Li2LaCu2Si2 (space group R-3m) / DFT-r2SCAN / smallest principal value of the phonon-limited resistivity tensor at room temperature 12.01 micro-ohm cm / electrical resistivity anisotropy ratio (max/min) 5.71 / phonon-limited resistivity at 77 K from the Ziman formula (r2SCAN) 2.23 micro-ohm cm / r2SCAN phonon-limited TCR at room temperature 0.38 % per K / Drude relaxation time at room temperature (r2SCAN) 16.6 fs / unscreened plasma frequency ωp from the r²SCAN functional 4.22 eV
PbInNbS2 (space group Amm2) / DFT-PBEsol / volume 22.1 Å^3/atom
Ba2Pd4Sb2S (space group P-3m1) / DFT-r2SCAN / spectral width of the hyperbolic region 0.19 eV / C* (CIE L*C*h) 16 / lightness index L* 69 / red–green coordinate a* 7 / color coordinate b* 15 / lowest of the three principal plasma energies 0.41 eV
FeTiO3 (space group P-1) / r²SCAN+U / calculated minimum vertical gap between the valence and conduction bands 2.06 eV
sphalerite-type CdSe, uniaxially strained by -2.4% along [001], zero transverse strain / PW91 / effective mass of electrons 0.05 mₑ; vs experiment: CdSe (F-43m): electron mass 0.119 m_e (film, doped, 10.5 nm, 4.2 K, cyclotron resonance)
NaInTe2 (space group I4/mcm) / DFT-PBE / volumetric mass density 5.06 g/cm^3 / ΔE vs. competing phases 16 meV per atom / crystal binding energy relative to isolated atoms 2.64 eV per atom
CrBO3 (space group C2/c) / DFT-PBE / net magnetization 0.00 μ_B/atom
cubic ReO3 (space group Pm-3m) / DFT-r2SCAN / resistivity ρ at 300 K 5.7 micro-ohm cm; vs experiment: resistivity 10 μΩ cm (300 K)
W3MoS6Se2 (space group Cm), two-dimensional crystal, 1-layer-thick film / PBE+D3(BJ) / cleavage energy Ecl 0.56 J/m2
TaWCu2 (space group Fm-3m) / PET-MAD-S 1.6 (machine-learned potential) (remark: without LO-TO splitting) / highest optical phonon frequency at Γ 172 1/cm
CaZn5 (space group P6/mmm) / DFT-PBEsol / volumetric mass density 6.054 g/cm^3 / lattice parameter a 5.295 angstrom / c lattice constant 4.146 angstrom / mean radius of the first coordination shell around the zinc site 2.600 angstrom; vs experiment: a = 5.4, c = 4.22 Å (Zn5Ca type)
Os6GaB3 (space group P6_3/mmc) / DFT-r2SCAN / volumetric mass density 17.43 g/cm^3 / ΔE vs. competing phases 63 meV per atom / crystal binding energy relative to isolated atoms 7.15 eV per atom / DOS at EF 0.30 per eV per atom
Sr2Mn2O5 (space group Pbam) / r²SCAN+U+rVV10 / volumetric mass density 5.42 g/cm^3 / ΔE vs. competing phases -24 meV per atom
zincblende AlAs (space group F-43m), under biaxial strain of -1.6% in the (110) plane / DFT-PBEsol / incompressibility 79 GPa; vs experiment: unstrained AlAs (zincblende, F-43m): bulk modulus 77 GPa
α-quartz SiO2 / DFT-PBEsol (remark: without LO-TO splitting) / highest optical phonon frequency at Γ 1140 1/cm; vs experiment: highest zone-centre phonon 1157 cm⁻¹ (1.5 K, infrared reflectivity fit)
TiS2, sheet / HSE03 / calculated E_gap 0.41 eV